Simulation summary

| compound | space group | case | method | remark | result | measured |
|---|---|---|---|---|---|---|
| CsCeCdSe3 | Cmcm | - | r2SCAN0 | - | lattice constant a 4.421 Å; unit-cell edge length b 16.005 Å; c-axis lattice parameter 11.530 Å | a = 4.388, b = 15.758, c = 11.424 Å (153 K, diffraction, on the paper's own axes) |
| Cmcm Pd3S(001) on P63/mmc Lu(10-10) | - | - | r2SCAN+rVV10 | - | minimum distance across the interface d_min 2.65 Å | - |
| Ba3P4 | Fdd2 | - | r2SCAN+rVV10 and r2SCAN | - | Tr(ε∞)/3 8.53 | - |
| KSi2O3N | P6322 | - | r2SCAN shifted to the HSE06 gap | - | no(589 nm) 1.61; refractive index at 589 nm for light polarized along c 1.67 | - |
| Li5RhO4 | P2/m | - | DFT (r2SCAN) | - | closest Li–O contact distance 1.84 Å; closest Rh–O contact distance 2.10 Å | - |
| La8IrGe2 | C2/m | - | DFT (r2SCAN) | - | Vzz at the Ge nucleus -4.43 ×10²¹ V/m²; electric field gradient asymmetry η at the germanium nucleus 0.40; size of the Ge NMR quadrupolar coupling CQ 21.0 MHz; highest ν_NQR(Ge) 3.45 MHz | - |
| C14H10BrMnN2O3S | P-1 | - | r2SCAN+rVV10 | - | size of the S NMR quadrupolar coupling CQ 36.4 MHz; highest ν_NQR(S) 20.3 MHz; Vzz at the Br nucleus 29.4 ×10²¹ V/m²; electric field gradient asymmetry η at the bromine nucleus 0.10; size of the Br NMR quadrupolar coupling CQ 220 MHz; highest ν_NQR(Br) 110 MHz | - |
| Mg2NiSi | P63/mmc | - | DFT (r2SCAN) | - | Vzz at the Mg nucleus 0.32 ×10²¹ V/m²; electric field gradient asymmetry η at the magnesium nucleus 0.00; size of the Mg NMR quadrupolar coupling CQ 1.53 MHz; highest ν_NQR(Mg) 0.460 MHz; Vzz at the Ni nucleus 4.72 ×10²¹ V/m²; electric field gradient asymmetry η at the nickel nucleus 0.00 | - |
| α-quartz silicon dioxide | P3221 | defect pair of a substitutional sulfur impurity at the oxygen site and copper at an interstitial site | DFT (r2SCAN) | - | metastable ε(+/0) − Ev 5.32 eV | - |
| trigonal CaZn2As2(0001) covered by tetragonal Ti5Te4(110) | - | - | r2SCAN+rVV10 | this method failed a lab check: work of separation | W_sep 0.693 J m⁻² | - |
| YPt10Bi | Pmmm | - | DFT (r2SCAN) | - | minimum Pt–Pt interatomic distance 2.63 Å; closest Pt–Bi contact distance 3.06 Å; closest Y–Pt contact distance 3.07 Å | - |
| Zn3BeSe4 | P-43m | - | r2SCAN+rVV10 | - | shear modulus G 35 GPa; modulus of elasticity in tension 89 GPa | - |
| rock-salt hafnium monocarbide | Fm-3m | neutral carbon vacancy, C-rich | DFT (r2SCAN) | - | formation energy E_f 1.51 eV | - |
| C12H10CuN4O4 | P21/c | - | r2SCAN+rVV10 | - | average atomic basin volume of copper from Bader analysis 11.7 Å³; average atomic basin volume of carbon from Bader analysis 10.8 Å³; average atomic basin volume of oxygen from Bader analysis 14.2 Å³; average atomic basin volume of nitrogen from Bader analysis 9.9 Å³; average atomic basin volume of hydrogen from Bader analysis 6.0 Å³ | - |
| KYCrCl6 | C2/c | - | r2SCAN+U+rVV10 | - | Vzz at the Cr nucleus -7.91 ×10²¹ V/m²; electric field gradient asymmetry η at the chromium nucleus 0.00; size of the Cr NMR quadrupolar coupling CQ 28.7 MHz; highest ν_NQR(Cr) 14.3 MHz | - |
| Ca3Si2P4 | P21/c | at a temperature of 600 K | DFT (r2SCAN) | - | heat-carrier mean free path (median) 23 nm; median velocity of the phonons responsible for heat conduction 3.6 km/s; median phonon scattering time for heat-carrying modes 6.2 ps | - |
| Sr2PdScO6 | P21/c | - | DFT (r2SCAN) | - | size of the Sc NMR quadrupolar coupling CQ 1.21 MHz; highest ν_NQR(Sc) 0.253 MHz | - |
| Ba4P2I | R-3m | - | r2SCAN+rVV10 | - | cohesive energy per atom 3.91 eV/atom; mass density 3.93 g cm⁻³; DFT+SOC formation energy -1.410 eV/atom | - |
| Rb3UI2Br6 | C2/m | - | r2SCAN+U | - | electron effective mass mn* (density of states) 8.9 m0; NC (300 K) 6.7e+20 per cm³; energy offset of the next same-spin conduction band 0.03 eV; energy of the opposite-spin conduction band minimum above the CBM 0.73 eV; hole effective mass 7.0 m0; valence band DOS mass 5.7 m0 | - |
| Ni2Ga2Sn | P-3m1 | -1.5% biaxial strain in the (0001) plane | DFT (r2SCAN) | - | wavenumber of the lowest-lying optical phonon at the Brillouin zone centre (negative if imaginary) 109.7 1/cm | - |
| Sc2S3 (scandium sesquisulfide) | Fddd | +2.4% (001) biaxial strain | r2SCAN+D3(BJ) | doubtful | average electron effective mass 0.50 m0 | - |
| ZrTeS | R3m | - | r2SCAN+rVV10 | - | imaginary part of the dielectric constant due to interband transitions at 3 eV 5.2; imaginary part of the dielectric constant due to interband transitions at 5 eV 8.3 | - |
| GaVO4 (gallium orthovanadate) | C2/m | substitutional cobalt impurity at the gallium site | r2SCAN with HSE06 band edges | further charges may be stable | no-phonon line energy for electron trapping by the defect in charge state +1 2.42 eV; relaxation energy for electron capture in charge state +1 0.51 eV; avg. phonon energy (e⁻ capture at q = +1) 86 meV; lower-bound Huang-Rhys factor for capture of an electron by the defect with charge +1 5.9; luminescence peak if a centre of charge +1 captures an electron radiatively 1.91 eV | - |
| Ba3Ga2Bi4 | C2/c | - | r2SCAN+rVV10 shifted to the HSE06 gap | - | refractive index n (λ → ∞) 3.89; electronic part of the relative permittivity (εel) 15.1; refractive index at 589 nm 4.02; optical anisotropy Δn in the long-wavelength limit 0.231; refractive-index anisotropy at 589 nm 0.868; direct absorption edge (α = 1 μm⁻¹) 0.68 eV | - |
| Sr2CaIn2As4 | C2/m | holes | r2SCAN + SOC | The undoped crystal's own electrons and holes change the coefficient by 10 μV/K or more up to 10¹⁸ per cm³ at 600 K and up to 10¹⁹ at 900 K, and the second set's often at heavier doping and lower temperature too. Those values, of which some even have their sign reversed, hang on the gap, and on giving electrons and holes the same relaxation time. r2SCAN usually makes a gap too narrow. HSE06 gives these bands a gap of 0.73 eV | Seebeck coefficient at 900 K and a carrier concentration of 1e+18 cm⁻³ -75 μV K⁻¹; Seebeck coefficient at 900 K and a carrier concentration of 1e+19 cm⁻³ 208 μV K⁻¹; Seebeck coefficient at 900 K and a carrier concentration of 1e+20 cm⁻³ 250 μV K⁻¹; Seebeck coefficient at 900 K and a carrier concentration of 1e+21 cm⁻³ 100 μV K⁻¹ | - |
| BaPdZnSb2 | P4/nmm | - | DFT (PBEsol) | - | lattice constant a 4.764 Å; c-axis lattice parameter 10.74 Å; mass density 7.527 g cm⁻³; mean nearest-neighbour distance 2.884 Å; shortest nearest-neighbor distance 2.681 Å | - |
| InBi (indium monobismuthide) | P4/nmm | - | r2SCAN + SOC | The undoped crystal's own electrons and holes change the coefficient by 10 μV/K or more up to 10²⁰ per cm³ at 300 K, up to 10²¹ at 600 K and up to 10²¹ at 900 K, and the second set's often at heavier doping and lower temperature too. Those values hang on the overlap, and on giving electrons and holes the same relaxation time. r2SCAN can close a real gap. HSE06 gives these bands no gap | Seebeck coefficient at zero doping and 300 K with 1/τ(E) ∝ DOS(E) 18 μV K⁻¹; Seebeck coefficient at zero doping and 600 K with 1/τ(E) ∝ DOS(E) 19 μV K⁻¹; Seebeck coefficient at zero doping and 900 K with 1/τ(E) ∝ DOS(E) 20 μV K⁻¹ | - |
| FePt8Ga2 | C2/m | - | DFT (r2SCAN) | - | DOS at EF 0.72 per eV per atom | - |
| KNaSnF6 | P312 | - | r2SCAN shifted to the HSE06 gap | - | refractive index n (λ → ∞) 1.35; electronic part of the relative permittivity (εel) 1.83; refractive index at 589 nm 1.36; optical anisotropy Δn in the long-wavelength limit 0.008; refractive-index anisotropy at 589 nm 0.008; Abbe value 92 | - |
| CsPuSnSe3 | P21/m | - | r2SCAN+rVV10 shifted to the HSE06 gap | - | refractive index n (λ → ∞) 2.50; electronic part of the relative permittivity (εel) 6.26; refractive index at 589 nm 2.76; optical anisotropy Δn in the long-wavelength limit 0.417; refractive-index anisotropy at 589 nm 0.726; direct absorption edge (α = 1 μm⁻¹) 1.81 eV | - |
| Sc2Ir5GeSi2 | P4/mbm | - | DFT (r2SCAN) | - | DOS at EF 0.29 per eV per atom | - |
| CaYIr | C2/m | - | DFT (r2SCAN) | - | mean Bader charge on calcium atoms 1.29 e; mean Bader charge on yttrium atoms 1.11 e; mean Bader charge on iridium atoms -2.41 e | - |